First-principles data

compound & space group & method & result & expt. \\
\hline
Sr2CrReO6 & Fm-3m & r2SCAN+U & total magnetic moment per atom 0.10 Bohr magnetons per atom & Sr2CrReO6 (Fm-3m): saturation moment per atom 0.129 μB (film, magnetometry) \\
orthorhombic RbReCl4 & Cmcm, orthorhombic & r2SCAN+rVV10 & VB1–VB2 splitting 0.00 eV & - \\
TiN(001) on BeO(10−10) (wurtzite structure) & - & r2SCAN+rVV10 with HSE06 band edges & n-type barrier height 4.25 eV & - \\
rhombohedral Y4Ru2Pt & R-3m, rhombohedral & DFT-r2SCAN & Fermi-level density of states 0.46 per eV per atom & - \\